Computed values

Compound, Symmetry, System, Theory, Remark, Result, experiment
CoAs2O6, "P-31m, No. 162", -, LDA, not the ground state, largest spin moment on one atom 2.606 μB, "ordered moment 2.66 μB (for Co, low-temperature neutron powder diffraction)"
Ca4H6BrCl, "C2/m, No. 12", -, BEEF-vdW, -, hole mass (harmonic mean over directions) 0.313 m_e; shear modulus (Hill average) 23.84 GPa; Young's modulus (Hill average) 59.55 GPa; highest zone-centre vibration of the computed cell 1124 cm⁻¹; Poisson's ratio (Hill average) 0.249; longitudinal speed of sound in a polycrystal 5.272 km/s, -
In2ZnAg, "Amm2, No. 38", -, WC, -, calculated band gap 0.00 eV, -
PrOBr (praseodymium oxybromide), "P4/nmm, No. 129", -, r2SCAN+rVV10, -, highest phonon frequency 549 cm-1; highest longitudinal phonon frequency at gamma 541 cm-1; mean phonon frequency 218 cm-1; Debye temperature of the mean phonon frequency 419 K; widest phonon gap 116 cm-1; zero point energy 40.6 meV/atom, -
ordered AlSb0.75As0.25, "P-43m, No. 215", -, r2SCAN+rVV10, -, volume 27.5 Å³ per atom, -
TaNi2, P6/mmm, -, AM05, -, formation energy -0.18 eV per atom, -
TaSmCa2O6, "P2_1, No. 4", -, r²SCAN, -, bulk modulus 143 GPa, -
PtTa, "P4/mmm, No. 123", -, a learned potential, -, "height above the crystal of the lowest other structure that a search finds, as a learned potential, and not DFT, relaxes both 17 meV per atom", -
SnKAsS5, "Pbam, No. 55", temp. 300 K, r2SCAN+rVV10, -, lattice thermal conductivity 0.52 W/(m K); isotopically pure lattice thermal conductivity 0.53 W/(m K); lattice thermal conductivity in 100 nm grains 0.47 W/(m K); lattice thermal diffusivity 0.36 mm²/s; isochoric heat capacity 1.45 MJ/(m³ K); heat capacity weighted anharmonic linewidth percent of frequency 5.4, -
GaInAsBi, P3m1, -, r²SCAN, -, density 6.437 g/cm³; mean distance to the nearest neighbour 2.637 Å; lattice constant a 4.396 Å; lattice constant c 21.67 Å; mean distance from the Bi site to its 4 nearest neighbours 2.776 Å, -
1T-SnSe2, P-3m1, "V substituting for Sn, 11.1% V", r2SCAN+D3(BJ), -, lattice constant a 3.814 Å; lattice constant c 6.080 Å; mean distance from the doped site to its 6 nearest neighbours 2.568 Å; change in volume per atom -2.836 %, -
HfTaSnSe6, P3m1, -, vdW-DF2, -, density of states within about 0.2 eV of the Fermi level 0.348 states/eV per atom, -